First-principles data

r2SCAN+rVV10 shifted to the HSE06 gap predicts that triclinic C12H16Cl4N2O6Pt in P-1 has a refractive index n (λ → ∞) of 1.80, an ε_inf of 3.25, an index of refraction at 589 nm of 1.87, an optical anisotropy Δn in the long-wavelength limit of 0.284, a birefringence at 589 nm of 0.317 and a direct absorption edge (α = 1 μm⁻¹) of 2.75 eV.
PBEsol gives orthorhombic VWB4 in Pmmm ((1+1) SL) a mean atomic volume of 8.2 Å^3/atom.
r2SCAN gives tetragonal Ti4Nb3In in P4/mmm a principal component of the electric field gradient at the titanium site of -1.15 ×10²¹ V/m², an EFG asymmetry (Ti) of 0.41, a magnitude of the Ti quadrupole coupling constant of 6.88 MHz, a highest nuclear quadrupole resonance frequency of titanium of 1.45 MHz, a principal component of the electric field gradient at the indium site of 0.33 ×10²¹ V/m² and an EFG asymmetry (In) of 0.00.
r2SCAN predicts that orthorhombic Hf2Co7 in Fmmm has a mean atomic volume of 12.8 Å^3/atom.
r2SCAN gives SrPdZn in Pnma an abs. cross section per particle volume (small sphere in water, 400–700 nm) of 26 μm²/μm³ and an abs. cross section per particle volume (small sphere in water, 700–1350 nm) of 6.6 μm²/μm³.
r2SCAN predicts that BaNiSn3 in I4mm has an elastic stiffness constant C11 of 103 GPa, an elastic stiffness constant C12 of 43.4 GPa, an elastic stiffness constant C13 of 40.3 GPa, an elastic stiffness constant C33 of 104 GPa, an elastic stiffness constant C44 of 36.4 GPa and an elastic stiffness constant C66 of 39.1 GPa.
r2SCAN predicts that monoclinic Ag2ZrS3 in Cc has an average electron effective mass of 1.30 m_e.
r2SCAN+rVV10 with HSE06 band edges predicts that trigonal AlPO4(0001) on top of chalcopyrite CuBS2(103) has a VBM of AlPO4 relative to CuBS2 of -2.30 eV and a CBM of AlPO4 relative to CuBS2 of 2.80 eV.
r2SCAN+U+rVV10 gives monoclinic MnICl in P2_1/c a magnitude of ms(Mn) with SOC of 4.49 μB.
SOGGA11 predicts that tetragonal MoRu in P4/nmm has a mean atomic volume of 15.1 Å^3/atom.
rMS-RPBEl gives MnGe in P213 (at 15 GPa) a N(E) within ~0.2 eV of EF of 0.364 states/eV per atom, a spin polarization near the Fermi level of -32.15 % and a largest local spin magnetic moment μ_spin of 2.188 μB. As measured, MnGe (B20, P213) at ambient pressure has an ordered moment of 1.81 μB (for Mn, neutron powder diffraction).
r2SCAN predicts that cubic MnRh5S8 in F-43m has a ΔE_hull of 53 meV per atom, a cohesive energy of 4.51 eV per atom and a mass density of 5.61 g cm⁻³.
r2SCAN predicts that orthorhombic Pt2PdSi in Cmcm has a width of the hyperbolic region of 0.00 eV and a mean ε2 over 800–2500 nm (interband only, no Drude term) of 31.
r2SCAN gives rhombohedral LiCdP in R-3m a mean atomic volume of 19.1 Å^3/atom.
r2SCAN predicts that monoclinic Rh3Pt2Cu in C2/m has a Rh-4d N(EF) per eV per Rh atom of 1.43, a Pt-5d N(EF) per eV per Pt atom of 0.95 and a Cu-3d N(EF) per eV per Cu atom of 0.38.
r2SCAN+D3(BJ) gives monoclinic arsenious sulfide (As2S3) in C2/m a mean first-shell distance ⟨R⟩ for the S site of 2.457 angstrom.
r2SCAN gives tetragonal Ta4CoGe in P4/mcc an interband contribution to ε2 at 3 eV of 20 and an interband contribution to ε2 at 5 eV of 12.
rVV10 predicts that a sheet of V2Se3 in C2/m (2 layers) has a cleaving energy of 0.47 J/m².
HSE06 with spin–orbit coupling predicts that electrons in monoclinic Sn3SeS3 in P2_1/m has a 600 K Seebeck coefficient when doped to 1e+18 carriers per cubic centimeter of 4 μV K⁻¹, a 600 K Seebeck coefficient when doped to 1e+19 carriers per cubic centimeter of -193 μV K⁻¹, a 600 K Seebeck coefficient when doped to 1e+20 carriers per cubic centimeter of -190 μV K⁻¹ and a 600 K Seebeck coefficient when doped to 1e+21 carriers per cubic centimeter of -94 μV K⁻¹.
PBEsol predicts that tetragonal AuInSn2 in P4/mmm has a bulk modulus B of 57 GPa.
PET-OMat-S (machine-learned potential) predicts that hexagonal NbMoC2 in P6_3/mmc has an elastic stiffness coefficient c44 of 149.1 GPa, a highest zone-center phonon frequency of the computed cell of 732.4 cm-1, a polycrystalline Poisson's ratio ν (Hill average) of 0.274, a polycrystalline longitudinal sound velocity of 8.173 km s⁻¹, a polycrystalline transverse sound velocity of 4.561 km s⁻¹ and a Debye temperature from elastic constants of 677.1 K.
HSE06 gives monoclinic SrCa2VF8 in P2/m a maximum absolute site-projected moment within V spheres of 2.33 μB.
r2SCAN+rVV10 gives the (001) surface of CuIn3As2Se2 in P-4m2 (ending in half a plane of Cu over Se) a surface energy of 0.37 J/m².
r2SCAN gives monoclinic Cs2RbK2ReO6 in C2/m a principal component of the electric field gradient at the cesium site of -17.4 ×10²¹ V/m², an EFG asymmetry (Cs) of 0.48, a magnitude of the Cs quadrupole coupling constant of 1.44 MHz, a highest nuclear quadrupole resonance frequency of cesium of 0.302 MHz, a principal component of the electric field gradient at the rubidium site of -16.7 ×10²¹ V/m² and an EFG asymmetry (Rb) of 0.41.